Formula, Symmetry, Theory, Remark, Result, measured
Ca2RhVO6, P21/c, HSE06, -, calculated minimum vertical gap between the valence and conduction bands 1.72 eV; calculated band gap including spin-orbit coupling 1.68 eV, -
Ac2ZnCoO6, Fm-3m, HSE06, -, calculated minimum vertical gap between the valence and conduction bands 2.47 eV; calculated band gap including spin-orbit coupling 1.97 eV, -
cubic Tl₂O₃, -, HSEsol, -, calculated minimum vertical gap between the valence and conduction bands 0.33 eV, band gap = 1.4 eV (degenerate n-type)
Hg₂SIBr, C2/m, HSE06, -, calculated minimum vertical gap between the valence and conduction bands 2.12 eV; calculated band gap including spin-orbit coupling 1.95 eV; calculated Eg^dir (with SOC) 1.97 eV, -
beta-TeO₃, -, HSE06, -, calculated minimum vertical gap between the valence and conduction bands 3.02 eV; calculated band gap including spin-orbit coupling 3.02 eV; volumetric mass density 6.32 g/cm3; decomposition energy ΔEd (compound minus competing phases) -15 meV per atom, "band gap = 3.25 eV (VF3-type rhombohedral (phase I, beta-TeO3), powder), density = 5.07 g/cm³"
Fr₂NaRuF₆, Fm-3m, HSE06, -, calculated minimum vertical gap between the valence and conduction bands 2.66 eV, -
RbCeCdSe3, Cmcm, r²SCAN+rVV10, -, calculated minimum vertical gap between the valence and conduction bands 1.02 eV, -
SrSn₂Se₄, Fdd2, BEEF-vdW, it relaxed far from the starting structure, calculated minimum vertical gap between the valence and conduction bands 1.35 eV, -
SrAg₂Br₄, C2/m, r²SCAN+rVV10, -, calculated minimum vertical gap between the valence and conduction bands 2.59 eV, -
sphalerite ZnTe, -, HSE06, -, calculated minimum vertical gap between the valence and conduction bands 2.15 eV, band gap = 2.26 eV
Rb₂MgCdBi₂, P-4m2, HSE06, -, calculated minimum vertical gap between the valence and conduction bands 0.46 eV; calculated band gap including spin-orbit coupling 0.00 eV, -
CoP4O11, P21/c, HSE06, -, calculated minimum vertical gap between the valence and conduction bands 5.12 eV, -
Sr7Zr(BO3)6, R-3, HSE06, -, calculated minimum vertical gap between the valence and conduction bands 5.89 eV; calculated band gap including spin-orbit coupling 5.86 eV, -
Ca₂FeAlO₅, Pnma, HSE06, -, calculated minimum vertical gap between the valence and conduction bands 3.72 eV, -
Ca₃N₂, C2/m, HSE06, -, calculated minimum vertical gap between the valence and conduction bands 2.53 eV, "Ca3N2 (α, anti-bixbyite, Ia-3): band gap = 1.55 eV"
BaSr₂SnS₄, Imma, r²SCAN+rVV10, -, calculated minimum vertical gap between the valence and conduction bands 2.33 eV; calculated band gap including spin-orbit coupling 2.23 eV, -